Simulation summary

Calculations on cubic Co8N (Fm-3m, #225) (+1.5% shear strain between [001] and [110]) with PBEsol+DMFT yield an electronic heat capacity coefficient γ of 151.11 mJ/(mol K²).
Calculations on AgScZrSe4 (Imma) with r²SCAN+rVV10 yield an isochoric heat capacity (50 K) of 63.7 J/(mol K), an isochoric heat capacity (100 K) of 121.1 J/(mol K), an isochoric heat capacity (200 K) of 157.5 J/(mol K), an isochoric heat capacity (298 K) of 166.6 J/(mol K), an isochoric heat capacity (600 K) of 172.2 J/(mol K) and an isochoric heat capacity (1000 K) of 173.6 J/(mol K).
With DFT (r2SCAN), we obtain for tetragonal TiTaZn2 (P4mm, #99) an energy above hull of 114 meV/atom, a cohesive energy of 4.00 eV/atom, a states at Fermi level of 0.45 per eV per atom, an unenhanced Sommerfeld coefficient of 4.28 mJ/(mol K²), a density of 9.51 g/cm³ and a formation energy with spin-orbit coupling of -0.105 eV/atom.
With DFT (r2SCAN), we obtain for BaLa5 (P4/mmm) a cohesive energy of 3.56 eV/atom, a states at Fermi level of 1.17 per eV per atom, an unenhanced Sommerfeld coefficient of 16.50 mJ/(mol K²) and a density of 5.61 g/cm³.
With PBEsol+DMFT, we obtain for hexagonal NbW2AlC2 (P6_3/mmc, #194) (on the lattice of ZrW2AlC2) an electronic heat capacity coefficient γ of 7.680 mJ/(mol K²).
With DFT (r2SCAN), we obtain for RuAl2 (I4/mmm) a lowest optical phonon at the zone centre (negative if imaginary) of 259.4 cm⁻¹, a mean linear thermal expansion coefficient at 300 K of 7.548 10⁻⁶/K, a thermal expansion coefficient across the c axis at 300 K of 6.313 10⁻⁶/K, a thermal expansion coefficient along the c axis at 300 K of 10.02 10⁻⁶/K, a mean Grüneisen parameter at 300 K of 1.622 and a heat capacity at constant pressure at 300 K of 64.71 J/(mol K). Experimentally, RuAl2 (orthorhombic TiSi2 type, Fddd) has a heat capacity of 62.01 J/(mol K) (ceramic, 300 K, laser flash).
Calculations on Li4MoO5 (P-1) with r²SCAN+U, quasi-harmonic to first order, at constant pressure, with the electrons' part, if any yield a heat capacity at constant pressure at 300 K by r2SCAN+U of 193 J/(mol K).
With PBEsol+DMFT, we obtain for tetragonal TiTaNb (I4mm, #107) an electronic heat capacity coefficient γ of 15.822 mJ/(mol K²).
Calculations on Ho2RhIn8 (P4/mmm) with DFT (r2SCAN) yield an energy above hull of 0.0 meV/atom, a states at Fermi level of 0.36 per eV per atom, an unenhanced Sommerfeld coefficient of 9.3 mJ/(mol K²) and a density of 8.81 g/cm³.
With DFT (r2SCAN), we obtain for LaTa(PO4)2(SO4) (Cc) a vibrational entropy (50 K) of 36 J/(mol K), a vibrational entropy (100 K) of 100 J/(mol K), a vibrational entropy (200 K) of 221 J/(mol K), a vibrational entropy (298 K) of 320 J/(mol K), a vibrational entropy (600 K) of 546 J/(mol K) and a vibrational entropy (1000 K) of 743 J/(mol K).
Calculations on LaCu (Cmcm) with DFT (r2SCAN) yield an energy above hull of 14 meV/atom, a cohesive energy of 4.06 eV/atom, a states at Fermi level of 0.75 per eV per atom, an unenhanced Sommerfeld coefficient of 3.54 mJ/(mol K²) and a density of 6.73 g/cm³.
Calculations on hexagonal Sc6NiP2 (P-62m, #189) with DFT (r2SCAN) yield an energy above hull of 38 meV/atom, a cohesive energy of 4.82 eV/atom, a states at Fermi level of 0.60 per eV per atom, an unenhanced Sommerfeld coefficient of 12.60 mJ/(mol K²) and a density of 3.82 g/cm³.
Calculations on tetragonal SrCoRhP2 (I-4m2, #119) with DFT (r2SCAN) yield an energy above hull of 42 meV/atom, a cohesive energy of 4.68 eV/atom, a states at Fermi level of 0.41 per eV per atom, an unenhanced Sommerfeld coefficient of 4.85 mJ/(mol K²) and a density of 5.83 g/cm³.
With PBEsol+DMFT, we obtain for marcasite-type rhodium pernitride (RhN2) (-0.8% uniaxial strain along [010]) an electronic heat capacity coefficient γ of 5.427 mJ/(mol K²).
With DFT (r2SCAN), we obtain for Ag3Au2Ga3 (Cmcm) an energy above hull of 68 meV/atom, a cohesive energy of 3.07 eV/atom, a states at Fermi level of 0.26 per eV per atom, an unenhanced Sommerfeld coefficient of 4.88 mJ/(mol K²), a density of 11.11 g/cm³ and a formation energy with spin-orbit coupling of -0.081 eV/atom.
With PBEsol+DMFT, we obtain for tetragonal RuPtCuAl6 (P4mm, #99) an electronic heat capacity coefficient γ of 8.208 mJ/(mol K²).